{"compound": "KTaO3", "space_group": "Pm-3m", "experiment": "smallest direct gap = 4.15 eV (295 K, spectroscopic ellipsometry)", "method": "PBEsol0", "calculated smallest direct gap [eV]": 4.812}